Computed values

formula & symmetry & system & functional & remark & result & experimental value \\
\hline
Cd5(SH)S4Cl & Pmn21 & (010) surface & HSE06, as a correction to r2SCAN+rVV10 & - & surface ionization energy (HSE06) 7.04 eV; surface hybrid-functional (HSE06) electron affinity at the most stable facet 4.80 eV & - \\
AgNbxSb1−xO3 (x = 0.75)/LaAlxSc1−xO3 (x = 0.75) interface, (001) orientation, at the in-plane lattice constant of SrTiO3 & - & - & a dielectric-dependent hybrid+SOC & - & valence band offset of the first layer with respect to the second layer 0.507 eV; computed band gap Eg of the first layer 2.557 eV; computed band gap Eg of the second layer 6.115 eV & - \\
Cd2SeS & I-42d, #122 & - & r2SCAN+SOC & - & S_undoped(900 K) -500 uV/K & - \\
SrMgBi4O8 & Cm, #8 & - & LDA & doubtful & harmonic average of the effective mass of holes over crystal directions 1.629 m_0 & - \\
Mn4Pt15Sn & P4/mmm, #123 & - & r2SCAN & - & DOS(EF) 0.69 per eV per atom & - \\
Ba2ScAuS6 & Fm-3m & - & PET-OMat-S (machine-learned potential) & - & atomic volume 24.3 Å³ per atom & - \\
AgIn3As2S2 & P-4m2, #115 & - & r2SCAN+rVV10 & - & electric field gradient (EFG) Vzz at sulfur nuclei 7.99 ×10²¹ V/m²; (Vxx − Vyy)/Vzz at the S site 0.77; modulus of the sulfur nuclear quadrupole coupling e²Qq/h 13.4 MHz; S NQR frequency ν_NQR (highest line) 7.34 MHz & - \\
TaCuSi & Pnma, #62 & - & r2SCAN & - & atomic volume 13.8 Å³ per atom & - \\
Pb3Sn3S2Se4 & P-3m1 & - & rev-vdW-DF2 & without LO-TO splitting & highest Γ-point phonon frequency 216 cm-1 & - \\
Gd3GaO6 & Cm, #8 & - & r2SCAN & - & net spin moment 2.10 μB per atom & - \\
Ag3CuSe2 & R-3m, #166 & - & PBEsol & - & E_form 0.14 eV atom⁻¹ & - \\
Ga3NAs2 & P3m1, #156 & -1.2% biaxial strain in the (10-10) plane & r2SCAN & - & lattice constant c 9.117 Å; D_calc 5.551 g/cm3; mean nearest-neighbour distance 2.188 Å; minimum first-shell distance around Ga 1.936 Å; maximum distance from Ga to its first-shell neighbors 2.419 Å; lattice strain perpendicular to the (10-10) planes 1.359 % & - \\
CoPd7 & I4/mmm, #139 & - & r2SCAN & - & minimum cobalt–palladium bond distance d_min 2.71 Å; Pd–Pd nearest-neighbor distance 2.71 Å & - \\
CrFeZn2 & P4mm & - & r2SCAN & - & atomic volume 13.4 Å³ per atom & - \\
Ba3CaRu2S9 & P-3m1, #164 & - & PBEsol & - & average DOS within approximately ±0.4 eV of the Fermi level 0.722 states/eV per atom & - \\
h-BN & P63/mmc & Al on B's site next to N on B's site & PBE0 & - & pairing energy ((Al_{B}–N_{B})^{•} formed from Al_{B}^{×} + N_{B}^{•}, positive means attraction) 0.53 eV; pairing energy ((Al_{B}–N_{B})^{×} formed from Al_{B}^{×} + N_{B}^{×}, positive means attraction) 0.25 eV & - \\
cubic Hf3N4 & I-43d & Mg substituting for Hf, 1 in 24 & HSE06 & - & computed widest band gap in the vicinity of the Fermi level 2.013 eV; computed energy gap between occupied and unoccupied states 0.000 eV & undoped Hf3N4 (I-43d): band gap 2.05 eV (soft X-ray absorption and emission spectroscopy) \\
C4SBr4 & Pc, #7 & - & r2SCAN+rVV10 & - & hole mass along the b-axis 2.2 m_0; hole eff. mass (7° from bc-plane normal) 39 m_0 & - \\
Cd4S3Te (11-20) & R3m, #160 & 8.5 Å film & PBEsol & - & surface ionization potential (IP) 5.64 eV & - \\
Sr2Zn2O2TeSe & P3m1, #156 & - & r2SCAN & signs depend on the cell's orientation & piezoelectric coefficient e15 -0.38 C m⁻²; piezoelectric coefficient e22 0.08 C m⁻²; piezoelectric coefficient e31 -0.30 C m⁻²; piezoelectric coefficient e33 0.08 C m⁻² & - \\
FeGaCl5 & C2/c & - & HSE06 & - & computed energy band gap 4.00 eV & - \\
alpha-GaPO4 & P3121 & at 600 K & r2SCAN & - & median vg of heat-carrying phonons 2.8 km/s & - \\
CaAu2Zn10 & Fmmm, #69 & - & r2SCAN & - & unscreened Drude plasma frequency ħω_p 5.89 eV; smallest principal Drude plasma energy ħω_p 5.29 eV; ħω of the lowest plasmon 10.55 eV; plasmonic quality factor −ε1/ε2 at 633 nm 1.1; solar-weighted absorptance of an optically thick sample 23 %; luminous transmittance T_lum for a 10 nm thin film 23 % & - \\
Ba8ZnCd3 & C2/m, #12 & - & PET-MAD-S 1.6 (machine-learned potential) & - & incompressibility 14 GPa & - \\
VNi9In2 & P4/mmm, #123 & - & r2SCAN & - & V 3d PDOS per atom integrated over occupied states 3.9; barycentre of the filled part of the V 3d band referenced to the Fermi energy -2.74 eV; Ni 3d PDOS per atom integrated over occupied states 8.9; barycentre of the filled part of the Ni 3d band referenced to the Fermi energy -1.85 eV; In 5s PDOS per atom integrated over occupied states 1.3; barycentre of the filled part of the In 5s band referenced to the Fermi energy -6.71 eV & - \\
C6H20N2O8P2 & P21/c, #14 & - & r2SCAN+rVV10 & - & energy above hull (E_hull) 39 meV per atom; cohesive energy (E_coh) 4.33 eV atom⁻¹; D_calc 1.71 g/cm3 & - \\
Tl3MnCl5 & I4/mcm, #140 & - & r2SCAN+U+rVV10 & - & ⟨μ_spin(Mn)⟩ including induced moments 5 μ_B & - \\
BaCa2PbCl8 & P2/m, #10 & - & r2SCAN+rVV10 & - & energy above hull (E_hull) 74 meV per atom; cohesive energy (E_coh) 4.14 eV atom⁻¹; D_calc 3.20 g/cm3; formation energy with SOC -2.427 eV atom⁻¹ & - \\
Eu4AmO(BO3)3 & Cm, #8 & neutral vacancy on the oxygen sublattice (V_{O}), site 2a at 0.18 0 0.09, O-rich & r2SCAN & - & unrelaxed E_form 6.26 eV; total magnetic moment change ΔM 2 μ_B & - \\
Al3As2Sb & P3m1, #156 & +2% biaxial strain in the (0001) plane, other dimensions held & MS2 & - & E_strained − E_unstrained 9.888 meV per atom; average in-plane stress (tensile positive) 3.081 GPa & - \\
SrCuF4 & I4/mcm, #140 & - & LDA & - & net spin moment 0.16 μB per atom & - \\
Mn2SiN & P63/mmc & double counting: fixed, bands: pbesol, kelvin: 600 & PBEsol+DMFT at 600 K with a fixed double counting & - & minimum of the magnetic-ion character at the VBM and at the CBM (DMFT, 0 if gapless or if the gap is set by a wide band) 0.00 %; average long-lived magnetic moment of the Mn atoms from DMFT 2.42 μ_B & - \\